Task: give the experimental result for PbClF (matlockite, P4/nmm, 6 atoms per cell).
Answer: cell volume V 121.9 Å³

Task: give the experimental result for Mn3GaC (cubic perovskite, Pm-3m, Z = 1, X-ray diffraction).
Answer: cell volume V 59.23 Å³

Q: What cell volume V has been measured for NbS2Cl2 (C2/m, Z = 4, diffraction)?
A: 438.1 Å³.

Q: What cell volume V has been measured for SrSiPd (P213, Z = 4)?
A: 274.6 Å³.

Task: give the experimental result for La2TeO2 (I4/mmm, 10 atoms per cell, diffraction).
Answer: cell volume V 222.6 Å³

Q: What cell volume V has been measured for C8H7NO2 (P21, 36 atoms per cell, 110 K, diffraction)?
A: 354.9 Å³.

Task: give the experimental result for CeIrIn5 (tetragonal, P4/mmm, Z = 1).
Answer: cell volume V 163.9 Å³

Task: give the experimental result for SrTiO3 (Pm-3m, Z = 1, powder X-ray diffraction).
Answer: cell volume V 59.93 Å³

Task: give the experimental result for HgH4C4(NCl)2 (Imma, Z = 4, single crystal, single-crystal X-ray diffraction).
Answer: cell volume V 702.1 Å³

Task: give the experimental result for LiAg3Ru2O6 (C2/m, Z = 2, 298 K, diffraction).
Answer: cell volume V 296.7 Å³

Q: What cell volume V has been measured for SnH8N2Cl6 (Fm-3m, Z = 4, diffraction)?
A: 1019 Å³.

Task: give the experimental result for Fe3P2O8 (P21/c, Z = 2, 60 K, diffraction).
Answer: cell volume V 299.5 Å³

Q: What cell volume V has been measured for TiCo3 (Pm-3m, Z = 1, diffraction)?
A: 45.54 Å³.

Q: What cell volume V has been measured for LaMnO3 (orthorhombic perovskite, O' phase, Pnma, Z = 4, 300 K, Pbnm setting, diffraction characterization)?
A: 245 Å³.

Q: What cell volume V has been measured for Au (fcc, Fm-3m, 4 atoms per cell)?
A: 67.17 Å³.

Task: give the experimental result for Cs2TiCl6 (Fm-3m, Z = 4, powder X-ray diffraction).
Answer: cell volume V 1072 Å³